Calculations on Ga₂Sn (I4/mmm, no. 139) with r2SCAN meta-GGA yield a formation energy relative to the convex hull of 199 meV/atom, an atomization energy per atom of 2.78 eV atom⁻¹, a DOS(EF) of 0.39 per eV per atom, an unrenormalized Sommerfeld coefficient γ0 of 2.79 mJ/(mol K²), a density of 6.75 g/cm³ and a ΔHf (incl. SOC) of 0.201 eV atom⁻¹.
With PBEsol+DMFT, we obtain for ordered Ta₀.₅Nb₀.₅As (Pc, no. 7) a Sommerfeld coefficient γ of 0.184 mJ/(mol K²).
Calculations on Ca2Ni (I4/mcm) with PBEsol+DMFT yield a Sommerfeld coefficient γ of 4.344 mJ/(mol K²).
Calculations on GaTiSe₃ (P2₁/m, no. 11) with r²SCAN+rVV10 yield a formation energy relative to the convex hull of 83 meV/atom, an atomization energy per atom of 4.18 eV atom⁻¹, a DOS(EF) of 0.17 per eV per atom, an unrenormalized Sommerfeld coefficient γ0 of 1.95 mJ/(mol K²) and a density of 5.01 g/cm³.
Calculations on TiPd3Pt4 (I4/mmm) with r2SCAN meta-GGA yield a formation energy relative to the convex hull of 5 meV/atom, an atomization energy per atom of 5.45 eV atom⁻¹, a DOS(EF) of 0.98 per eV per atom, an unrenormalized Sommerfeld coefficient γ0 of 18.40 mJ/(mol K²), a density of 15.85 g/cm³ and a ΔHf (incl. SOC) of -0.479 eV atom⁻¹.
With r2SCAN meta-GGA, we obtain for CaLaAgF₆ (P3, no. 143) a constant-volume heat capacity (Cv, 50 K) of 43.2 J/(mol K), a constant-volume heat capacity (Cv, 100 K) of 109.8 J/(mol K), a constant-volume heat capacity (Cv, 200 K) of 179.1 J/(mol K), a constant-volume heat capacity (Cv, 298 K) of 201.6 J/(mol K), a constant-volume heat capacity (Cv, 600 K) of 218.7 J/(mol K) and a constant-volume heat capacity (Cv, 1000 K) of 222.3 J/(mol K).
With r2SCAN meta-GGA, we obtain for ScNi₅As (P4/mmm, no. 123) a formation energy relative to the convex hull of 135 meV/atom, an atomization energy per atom of 4.64 eV atom⁻¹, a DOS(EF) of 0.25 per eV per atom, an unrenormalized Sommerfeld coefficient γ0 of 4.13 mJ/(mol K²) and a density of 7.71 g/cm³.
With PBEsol+DMFT, we obtain for TiNb₂Mo (Fm-3m, no. 225) a Sommerfeld coefficient γ of 16.964 mJ/(mol K²).
Calculations on C15 MgZn₂ with r2SCAN meta-GGA yield a formation energy relative to the convex hull of 10 meV/atom, an atomization energy per atom of 1.71 eV atom⁻¹, a DOS(EF) of 0.18 per eV per atom, an unrenormalized Sommerfeld coefficient γ0 of 1.29 mJ/(mol K²) and a density of 5.34 g/cm³. As measured, MgZn2 (η', distorted Ni2In (B8_2) type, P21/m) has a density of 4.34 g/cm³ (density from lattice constants, precipitate in Al-Zn-Mg alloy, electron diffraction).
With PBEsol+DMFT, we obtain for HfNbNi (Ima2, no. 46) a Sommerfeld coefficient γ of 8.232 mJ/(mol K²).
Calculations on YbPdZn (Pnma, no. 62) with r2SCAN meta-GGA yield a formation energy relative to the convex hull of 0.0 meV/atom, an atomization energy per atom of 3.27 eV atom⁻¹, a DOS(EF) of 0.67 per eV per atom, an unrenormalized Sommerfeld coefficient γ0 of 4.74 mJ/(mol K²), a density of 9.92 g/cm³ and a ΔHf (incl. SOC) of -0.747 eV atom⁻¹.
With PBEsol+DMFT, we obtain for Ti₂ZrVGe₂ (P-4m2, no. 115) a Sommerfeld coefficient γ of 18.456 mJ/(mol K²).
Calculations on Pd₅AuIn₄ (P4/mmm, no. 123) ((100) in-plane biaxial strain of +3%, no out-of-plane cell relaxation) with PBEsol+DMFT yield a Sommerfeld coefficient γ of 9.08 mJ/(mol K²).
Calculations on W3Cr2 (P4/mmm) with r2SCAN meta-GGA yield a formation energy relative to the convex hull of 143 meV/atom, an atomization energy per atom of 6.03 eV atom⁻¹, a DOS(EF) of 0.45 per eV per atom, an unrenormalized Sommerfeld coefficient γ0 of 5.30 mJ/(mol K²), a density of 15.39 g/cm³ and a ΔHf (incl. SOC) of 0.151 eV atom⁻¹.
Calculations on Cu3Al with Au on 9 of 18 Cu sites and Pb on 3 of 6 Al sites with r2SCAN meta-GGA (remark: it fails the test of stability) yield a relative formation volume ΔVf/V_elements of -1.95 %, a formation enthalpy of -0.0570 eV/atom and a reaction energy for formation from competing phases of 0.092 eV/atom.
With r2SCAN meta-GGA, we obtain for B1 potassium bromide (KBr) a coefficient of linear expansion at 300 K averaged over the three principal axes of 35.27 ppm/°C, a Grüneisen constant γ at 300 K of 1.507, a molar heat capacity at constant pressure and 300 K of 51.34 J/(mol K) and an entropy at 298.15 K of 94.84 J/(mol K). Experiment gives it a linear thermal expansion coefficient of 38.5 10⁻⁶/K (rocksalt), a Grüneisen parameter of 1.46 (NaCl structure, 298 K, thermal expansion data), a heat capacity of 52.3 J/(mol K) (300 K) and a standard entropy of 95.9 J/(mol K) (298 K).
With PBEsol+DMFT, we obtain for ZrTi₄Co (P4/mmm, no. 123) a Sommerfeld coefficient γ of 16.668 mJ/(mol K²).
Calculations on Zn₃HfPN₅ (Cm, no. 8) with PET-MAD, harmonic, on a structure that the potential relaxed and DFT didn't yield a first phononic band gap edge ratio from a machine-learned interatomic potential (upper/lower, 1 when there is no gap) of 1.03, a vibrational zero-point energy calculated with a machine learning force field of 76.5 meV/atom and a harmonic lattice entropy at 298 K from ML force field phonons of 181 J/(mol K).
Calculations on Rb5As2I2 (Cmce) with r²SCAN+rVV10 yield a formation energy relative to the convex hull of 14 meV/atom, an atomization energy per atom of 2.51 eV atom⁻¹, a DOS(EF) of 0.63 per eV per atom, an unrenormalized Sommerfeld coefficient γ0 of 13.23 mJ/(mol K²), a density of 3.75 g/cm³ and a ΔHf (incl. SOC) of -1.036 eV atom⁻¹.
With r2SCAN meta-GGA, we obtain for Sr₃Au₂Sn₂ (C2/m, no. 12) a formation energy relative to the convex hull of 33 meV/atom, an atomization energy per atom of 3.46 eV atom⁻¹, a DOS(EF) of 0.38 per eV per atom, an unrenormalized Sommerfeld coefficient γ0 of 6.37 mJ/(mol K²), a density of 6.88 g/cm³ and a ΔHf (incl. SOC) of -0.779 eV atom⁻¹.
With r2SCAN meta-GGA, we obtain for Ce₂TaWN₆ (P2₁/c, no. 14) a formation energy relative to the convex hull of 12 meV/atom, an atomization energy per atom of 6.63 eV atom⁻¹, a DOS(EF) of 0.37 per eV per atom, an unrenormalized Sommerfeld coefficient γ0 of 8.8 mJ/(mol K²), a density of 9.76 g/cm³ and a ΔHf (incl. SOC) of -1.369 eV atom⁻¹.
With r2SCAN meta-GGA, we obtain for MgRu2Si (Fm-3m) a formation energy relative to the convex hull of 70 meV/atom, an atomization energy per atom of 5.10 eV atom⁻¹, a DOS(EF) of 0.80 per eV per atom, an unrenormalized Sommerfeld coefficient γ0 of 7.60 mJ/(mol K²) and a density of 8.03 g/cm³.
Calculations on CaZnGe (P63/mmc) with r2SCAN meta-GGA yield a formation energy relative to the convex hull of 28 meV/atom, an atomization energy per atom of 3.07 eV atom⁻¹, a DOS(EF) of 0.23 per eV per atom, an unrenormalized Sommerfeld coefficient γ0 of 1.65 mJ/(mol K²) and a density of 4.50 g/cm³.
Calculations on behierite (tantalum borate) (TaBO4) with r²SCAN, quasi-harmonic to first order, at constant pressure, with the electrons' part, if any yield a r2SCAN isobaric heat capacity at 300 K of 89.4 J/(mol K).
With r²SCAN+rVV10, we obtain for LiAc₆Si₂S₁₄ (P3, no. 143) a formation energy relative to the convex hull of 50 meV/atom, an atomization energy per atom of 5.37 eV atom⁻¹, a DOS(EF) of 0.47 per eV per atom, an unrenormalized Sommerfeld coefficient γ0 of 25.8 mJ/(mol K²), a density of 5.41 g/cm³ and a ΔHf (incl. SOC) of -2.008 eV atom⁻¹.
Calculations on AuGeSe3 (C2/m) with r²SCAN+rVV10 yield a formation energy relative to the convex hull of 80 meV/atom, an atomization energy per atom of 3.33 eV atom⁻¹, a DOS(EF) of 0.39 per eV per atom, an unrenormalized Sommerfeld coefficient γ0 of 4.60 mJ/(mol K²), a density of 6.66 g/cm³ and a ΔHf (incl. SOC) of -0.133 eV atom⁻¹.
With r2SCAN meta-GGA, we obtain for IrZn5 (Cmmm) a formation energy relative to the convex hull of 67 meV/atom, an atomization energy per atom of 2.58 eV atom⁻¹, a DOS(EF) of 0.28 per eV per atom, an unrenormalized Sommerfeld coefficient γ0 of 4.02 mJ/(mol K²), a density of 10.45 g/cm³ and a ΔHf (incl. SOC) of -0.157 eV atom⁻¹.
Calculations on RhPt3B2 (Pm) with r2SCAN meta-GGA yield a formation energy relative to the convex hull of 24 meV/atom, an atomization energy per atom of 6.12 eV atom⁻¹, a DOS(EF) of 0.30 per eV per atom, an unrenormalized Sommerfeld coefficient γ0 of 4.26 mJ/(mol K²), a density of 15.4 g/cm³ and a ΔHf (incl. SOC) of -0.276 eV atom⁻¹.
Calculations on LaZn2Al (Amm2) with r2SCAN meta-GGA yield a formation energy relative to the convex hull of 73 meV/atom, an atomization energy per atom of 3.01 eV atom⁻¹, a DOS(EF) of 0.30 per eV per atom, an unrenormalized Sommerfeld coefficient γ0 of 2.88 mJ/(mol K²) and a density of 5.96 g/cm³.
Calculations on Ba3InRhO6 (R-3c) with r2SCAN meta-GGA yield a lattice vibrational entropy at 50 K of 24 J/(mol K), a lattice vibrational entropy at 100 K of 82 J/(mol K), a lattice vibrational entropy at 200 K of 192 J/(mol K), a lattice vibrational entropy at 298 K of 278 J/(mol K), a lattice vibrational entropy at 600 K of 453 J/(mol K) and a lattice vibrational entropy at 1000 K of 590 J/(mol K).
Calculations on BaP₃ (C2/m, no. 12) with r2SCAN meta-GGA yield a constant-volume heat capacity (Cv, 50 K) of 26.8 J/(mol K), a constant-volume heat capacity (Cv, 100 K) of 52.0 J/(mol K), a constant-volume heat capacity (Cv, 200 K) of 78.8 J/(mol K), a constant-volume heat capacity (Cv, 298 K) of 88.8 J/(mol K), a constant-volume heat capacity (Cv, 600 K) of 96.8 J/(mol K) and a constant-volume heat capacity (Cv, 1000 K) of 98.8 J/(mol K).
With r2SCAN meta-GGA, we obtain for Sr₁₁Al₄Sn₃ (Fm-3m, no. 225) a formation energy relative to the convex hull of 11 meV/atom, an atomization energy per atom of 2.92 eV atom⁻¹, a DOS(EF) of 0.23 per eV per atom, an unrenormalized Sommerfeld coefficient γ0 of 9.9 mJ/(mol K²), a density of 3.60 g/cm³ and a ΔHf (incl. SOC) of -0.483 eV atom⁻¹.